DFT results

r²SCAN predicts that Fe₁₂Sm₂P₇ [P-6] has a formation energy from the elements of -0.54 eV per atom.
B3LYP gives RhGe [Pnma] a formation energy from the elements of -0.61 eV per atom. Experiment gives RhGe (Pnma) a formation enthalpy of -110 kJ/mol, or -0.59 eV per atom (by direct synthesis calorimetry).
r²SCAN gives In₂Ti₂N [R-3m] a formation energy from the elements of -0.95 eV per atom.
r²SCAN predicts that MnCrSc [Amm2] has a formation energy from the elements of -0.03 eV per atom.
r²SCAN gives SnPdHo [Pnma] a formation energy from the elements of -0.98 eV per atom.
r²SCAN predicts that Zn₃Rb₂O₄ [C2/c] has a formation energy from the elements of -1.56 eV per atom.
r2SCAN+rVV10 gives RuHgCu₂Se₄ [Pca2₁] a formation energy from the elements of -0.27 eV per atom.
AM05 predicts that LiH [Fm-3m] has a formation energy from the elements of -0.38 eV per atom. In the lab, it shows a formation enthalpy of -90.54 kJ/mol, or -0.4692 eV/atom (powder, 298.15 K, National Bureau of Standards evaluation of thermochemical measurements).
r2SCAN+rVV10 gives Cd₅Te₄S [I-4] a formation energy from the elements of -0.56 eV per atom.
r²SCAN predicts that potassium copper phosphate [Cmce] has a formation energy from the elements of -2.01 eV per atom.
HSE06 gives Al₆Ga₃ZrHf₂ [Fmmm] a formation energy from the elements of -0.49 eV per atom.
r²SCAN gives Ta₂MnSe₄ [C2/m] a formation energy from the elements of -0.90 eV per atom.
PBEsol predicts that Ti4AlC2Se [P-6m2] has a formation energy from the elements of -0.95 eV per atom.
r²SCAN gives AuTi₄AsO₂ [P-6m2] a formation energy from the elements of -1.60 eV per atom.
r2SCAN+U predicts that Tl3AgPu2O9 [P-3m1] has a formation energy from the elements of -1.62 eV per atom.
r²SCAN gives In₂ZnPt₂PdZr₃ [Amm2] a formation energy from the elements of -0.86 eV per atom.
r²SCAN gives a chemically disordered alloy of W₀.₅Cr₀.₅B [I4₁/amd] a formation energy from the elements of -0.38 eV per atom.
optB86b-vdW predicts that NiRhTa₄ [I422] has a formation energy from the elements of -0.27 eV per atom.
r²SCAN gives UCeK₂N₄ [P2/m] a formation energy from the elements of -1.18 eV per atom.
r²SCAN predicts that Nb₃Hf₂Si₄ [P2₁/c] has a formation energy from the elements of -0.86 eV per atom.
r²SCAN gives VPaO₄F [C2/m] a formation energy from the elements of -3.31 eV per atom.
r²SCAN gives IrTi₅ [P4/mmm] (remark: doubtful: it includes the strain energy of another functional's geometry) a formation energy from the elements of -0.34 eV per atom.
HSE06 predicts that LaW2SiGeC [P4mm] has a formation energy from the elements of -0.40 eV per atom.
PBEsol gives B₂AsP [Pmc2₁] a formation energy from the elements of -0.21 eV per atom.
vdW-DF2 predicts that AgMg₂H₅ [Cmcm] has a formation energy from the elements of -0.12 eV per atom.
LDA predicts that Cu₂PtMn [P4/mmm] has a formation energy from the elements of -0.04 eV per atom.
LDA gives Ga₂Se₂Te [I4₁md] a formation energy from the elements of -0.48 eV per atom.
PBEsol predicts that AsNO [P3₂] has a formation energy from the elements of -0.16 eV per atom.
HSE06 gives PtTiO₄ [P2/m] (remark: doubtful: it includes the strain energy of another functional's geometry) a formation energy from the elements of -1.88 eV per atom.
r²SCAN gives L12 Pt₃Ni [Pm-3m] a formation energy from the elements of -0.09 eV per atom.
MS0 predicts that In₂Mg₇ [P-31m] (remark: doubtful: it includes the strain energy of another functional's geometry) has a formation energy from the elements of -0.07 eV per atom.
r2SCAN+rVV10 predicts that Bi₅SnAu₄ [C2/m] has a formation energy from the elements of 0.05 eV per atom.